Computed values

[PBEsol] Nb2Ni (space group Cmmm), Amm2 order: atomic volume = 15.2 A^3/atom
[r2SCAN and r2SCAN+rVV10] Cs2Te2 (cesium telluride) (space group Pbam, orthorhombic): high-frequency dielectric constant = 5.03, ionic dielectric constant = 2.94, real part of the refractive index = 2.24, linear birefringence = 0.405, sub-gap reflectivity R = 0.147, αe = 24.0 Å³ per formula unit
[HSE06] RbKF2 (rubidium potassium fluoride) (space group Fm-3m, cubic): theoretical Eg^dir = 8.322 eV
[r2SCAN+rVV10] Ba4PNI2 (space group P2/m): convex hull distance ΔE_hull = 46 meV atom⁻¹, cohesive energy = 3.98 eV atom⁻¹, ρ_calc = 4.94 g/cm3, E_form (SOC) = -1.459 eV atom⁻¹
[r2SCAN+rVV10] BaH2I (space group Amm2): enthalpy of formation = -1.07 eV atom⁻¹
[r2SCAN] HfZrSb (hafnium zirconium antimonide) (space group I4/mmm, tetragonal): reflectivity at 450 nm = 41 %, reflectivity at 550 nm = 46 %, reflectivity at 633 nm = 56 %, reflectivity at 650 nm = 57 %
[SevenNet-l3i5 (machine-learned potential)] Ni4Fe4CoPd5 (space group Pm): enthalpy of formation = 0.05 eV atom⁻¹
[r2SCAN] Ba3C6NF2 (space group R3m): minimum plasma energy over polarizations = 0.22 eV, ratio of the second-largest to the largest principal plasma energy = 1, solar absorptivity of a planar surface = 66 %, visible light transmittance of a film 200 nm thick = 24 %, quasi-static Q_LSPR (−ε1/ε2) at 555 nm = 0.00, R(555 nm) = 7 %
[r2SCAN+U] yaroshevskite (Cu9V4O18Cl2): mean atoms-in-molecules (AIM) charge on Cu = 1.26 e, mean atoms-in-molecules (AIM) charge on V = 2.30 e, mean atoms-in-molecules (AIM) charge on O = -1.06 e, mean atoms-in-molecules (AIM) charge on Cl = -0.71 e
[PBEsol] Co5Al4 intermetallic (space group I4/mmm, tetragonal), biaxial ε∥ = -1.5%, (001) plane: unit-cell edge length a = 7.477 Å, unit-cell edge length c = 3.735 Å, ρ_calc = 6.403 g/cm3, average nearest-neighbor distance = 2.360 Å, distance from aluminum to the closest atom in its first coordination shell = 2.276 Å, longest center-to-vertex distance in the Al coordination polyhedron = 2.517 Å
[PBEsol] Y2Ga2AlN5 (space group R-3m): harmonic mean of the directional hole effective masses = 0.461 m_e, G_VRH = 91.56 GPa, VRH-averaged elastic modulus E = 237.7 GPa, c11 = 348.8 GPa, c12 = 137.2 GPa
[r2SCAN] Pd8Pt2Sn intermetallic (space group C2/m, monoclinic): bulk modulus B = 195 GPa
[r2SCAN] ScTiIrZn (space group F-43m): enthalpy of formation = -0.65 eV atom⁻¹
[r2SCAN] Sr2NiPtAl4 intermetallic (space group Amm2, orthorhombic): Sr-4d N(EF) per eV per Sr atom = 0.51, Ni-3d N(EF) per eV per Ni atom = 0.35, Pt-5d N(EF) per eV per Pt atom = 0.18, Al-3p N(EF) per eV per Al atom = 0.43
[r2SCAN] Y2Pt5Ga (space group I4mm): mean Bader atomic volume of yttrium = 12.9 Å3, mean Bader atomic volume of platinum = 20.5 Å3, mean Bader atomic volume of gallium = 14.9 Å3
[PBEsol] ZnGaCr4S8 (space group F-43m): spin-resolved plasma frequency (minority channel) = 1.9 eV, N(EF) for minority spin = 0.19 per eV per atom, λep (minority spin) = 0.23, minority-spin transport electron-phonon coupling constant = 0.26
[PET-OMAD, harmonic, on a structure that the potential relaxed and DFT didn't] alpha-Sn (space group Fd-3m, cubic) (remark: without LO-TO splitting): ω_max(Γ) = 183 1/cm; vs lab value: Sn (alpha (diamond cubic), Fd-3m): highest zone-centre phonon 196.7 cm⁻¹ (film, 300 K, Raman mapping)
[rev-vdW-DF2] Ta2W2MoS10 (tantalum tungsten molybdenum sulfide), free-standing 2D crystal: VBM depth below vacuum = 5.92 eV
[r2SCAN shifted to the HSE06 gap] Ca1 O8 Pu1 Se2 (space group P-1, triclinic): theoretical excess of the optical onset over the energy gap = 0.09 eV, direct absorption onset at α = 10 μm⁻¹ = 3.79 eV, coefficient of direct absorption for 589 nm light = 0.00 per μm, ideal PCE at 0.5 μm absorber thickness (direct transitions only) = 9.8 %
[HSE06] Ta2O5 glass, As at the Ta position (remark: this method missed its lab check; a learned potential made the glass): spread (1σ) across sites of the vertical defect level above Ev for charge +1 to 0 = 0.23 eV, spread (1σ) across sites of the vertical defect level above Ev for charge -1 to 0 = 0.54 eV, spread (1σ) across sites of the vertical defect level above Ev for charge -1 to -2 = 0.41 eV, spread (1σ) across sites of the vertical defect level above Ev for charge -2 to -1 = 0.36 eV
[HSE06] HfZrO4 (space group Pc), Al on Zr's site next to F on O's site, an ordered alloy: charge-state transition level (1+/0) referenced to the VBM = 0.65 eV, donor ionization energy (1+/0) = 4.93 eV, acceptor ionization energy (0/1−) = 5.40 eV, charge-state transition level (0/1−) under the CBM = 0.18 eV, charge-state transition level (1−/2−) referenced to the VBM = 5.49 eV, charge-state transition level (1−/2−) under the CBM = 0.09 eV
[r2SCAN] TlBiSe2 (thallium bismuth selenide) (space group R3m, rhombohedral) (remark: without LO-TO splitting): ω_max(Γ) = 152 1/cm
[r2SCAN] As1 Cu1 Ge1 Se1 (space group R3m, rhombohedral) (remark: without LO-TO splitting): ω_max(Γ) = 287 1/cm
[r2SCAN] CaSi6N8 (space group Imm2) (remark: has imaginary modes): frequency of the most unstable phonon mode = -45 1/cm, highest phonon frequency ω_max = 1164 1/cm, highest LO phonon frequency at Γ = 1164 1/cm